Calculated properties

According to r2SCAN meta-GGA, Pd12PtAg3 [P4/mmm] has a volume of 15.3 Å³/atom.

At the GGA-PBEsol level, B2 NiAl shows a volume of 11.7 Å³/atom. When NiAl (Pm-3m) is measured, the volume is 11.96 Å³/atom (diffraction).

At the r2SCAN meta-GGA level, CaPt6B2 [P6/mmm] shows a volume of 16.3 Å³/atom.

According to HSE06+D3, C10H12N4O5Te [P1] has a volume of 9.6 Å³/atom.

At the r2SCAN meta-GGA level, Mg6NiRh2 [P4_2/mnm] shows a volume of 16.5 Å³/atom.

According to r2SCAN meta-GGA, MgZr2Ir2 [Immm] has a volume of 18.6 Å³/atom.

At the vdW-DF-cx level, Ca2AgZn2 [Immm] shows a volume of 22.0 Å³/atom.

At the r2SCAN+rVV10 level, Na2HoPuTe4 [P2/m] shows a volume of 31.6 Å³/atom.

At the r2SCAN meta-GGA level, ZrCu2Ga2 [I4/mmm] shows a volume of 15.4 Å³/atom.

According to r2SCAN meta-GGA, HfAl3C2N2 [C2/m] has a volume of 10.2 Å³/atom.

At the r2SCAN meta-GGA level, Rh3Pt2 [R-3m] shows a volume of 14.4 Å³/atom.

According to PET-OMat-S (machine-learned potential), NiCuTe [F-43m] has a volume of 16.9 Å³/atom.

At the r2SCAN+rVV10 level, Ba3MnAmS6 [R-3c] shows a volume of 25.8 Å³/atom.

According to r2SCAN+rVV10, TiSn3Sb5 [C2/m] has a volume of 27.1 Å³/atom.

According to PET-OMat-S (machine-learned potential), ZrGe [Cmcm] has a volume of 19.1 Å³/atom.

At the WC level, Sc2SnTe4 [Cmmm] shows a volume of 28.8 Å³/atom.